cadmium(II) selenide (space group #160) by HSE06 hybrid DFT => calculated direct band gap 1.509 eV; vs expt.: CdSe (P63mc): band gap = 1.7 eV (bulk)
K2PdO2 (space group #71) by r2SCAN meta-GGA => density-of-states mass of conduction electrons 12 m_e, effective conduction band density of states (300 K) 1e+21 cm⁻³, energy distance from the lowest conduction band to the next 2.47 eV, effective mass of holes 2.4 m_e, hole DOS effective mass 7.5 m_e, effective density of states in the valence band at 300 K 5.1e+20 cm⁻³
LiMgZnF6 (space group P42nm) by r2SCAN meta-GGA => saturation magnetisation μ_0M_s 0.12 T, degree of spin polarisation at the Fermi energy -100 %
Co5PtAl6 (space group #65) by PBEsol+DMFT => largest screened d-shell local moment in the paramagnetic phase 0.319 μB, largest instantaneous d-shell magnetic moment 1.353 μB, ratio of the quasiparticle effective mass to the band mass 1.591
NbVIr2Ge2 (space group Pm) by r2SCAN meta-GGA => CBM effective mass 0.43 m_e
Ca2La2RhPt2 (space group #12) by r2SCAN meta-GGA => L* 73, redness (a*) 1, CIELAB b* (+ yellow, − blue) 1, CIELAB chroma C* 2
Ca2Zn2ThSi3O12 (space group I41/acd) by a hybrid's calculation of manganese's light (HSE06 ΔSCF on r2SCAN+U's structure, scaled to measurement) => Eem(Mn²⁺) 1.6 eV
Mn2CoGe (space group #44) by r2SCAN meta-GGA => vibrational Helmholtz energy A_vib at 50 K 33 meV/atom, vibrational Helmholtz energy A_vib at 100 K 30 meV/atom, vibrational Helmholtz energy A_vib at 200 K 14 meV/atom, vibrational Helmholtz energy A_vib at 298 K -13 meV/atom, vibrational Helmholtz energy A_vib at 600 K -139 meV/atom, vibrational Helmholtz energy A_vib at 1000 K -366 meV/atom
Zr2RhGe2 (space group #12) by r2SCAN meta-GGA => shear elastic modulus 73.7 GPa, Young's modulus 191 GPa, Poisson's ratio ν 0.30, calculated density 8.07 g/cc, bulk modulus 157 GPa, universal anisotropy 0.24
K3Ga2Sb2 (space group #71) by r2SCAN+rVV10 => small-sphere absorption in water over the 400–700 nm range 7.0 μm²/μm³, small-sphere absorption in water over the 700–1350 nm range 1.6 μm²/μm³
Rb3Fe2Se4 (space group Pnma) by r2SCAN+rVV10 shifted to the HSE06 gap => n(0) 2.17, ε_inf 4.72, real part of the complex refractive index at 589 nm 2.38, Δn(λ → ∞) 0.239, Δn(589 nm) 0.413, energy at which direct absorption first reaches 1 per micrometre 2.52 eV
rhombohedral yttrium oxide fluoride (space group #166) by r2SCAN meta-GGA => αV/3 at 1000 K 13.4 10⁻⁶/K
RbNbS3 (space group #36) by r2SCAN + SOC => spin-orbit-induced spin splitting in the valence band 0.00 meV, magnitude of the conduction-band spin splitting 0.00 meV
cubic Laves phase HfCr2 by r2SCAN meta-GGA => reflectance at 450 nm 55 %, reflectance at 550 nm 60 %, reflectance at 633 nm 58 %, reflectance at 650 nm 58 %
amorphous hafnium strontium silicon zirconium oxide (Hf0.59Sr0.24Si0.1Zr0.07O1.76) by r2SCAN+rVV10 (remark: a learned potential made the glass) => mass density (ρ) 7.053 g/cc, Young's modulus 95.183 GPa, average coordination number of the cations 6.050, mean bond length ⟨d⟩ 2.201 angstrom, energy of formation -3.570 eV per atom
InSe (0001) [P63/mmc] grown on monoclinic Ba3As14 (010) by r2SCAN+rVV10 => interface separation energy 0.160 J/m², shortest interatomic distance across the interface 3.26 angstrom, interface dipole (ID) 0.0662 eV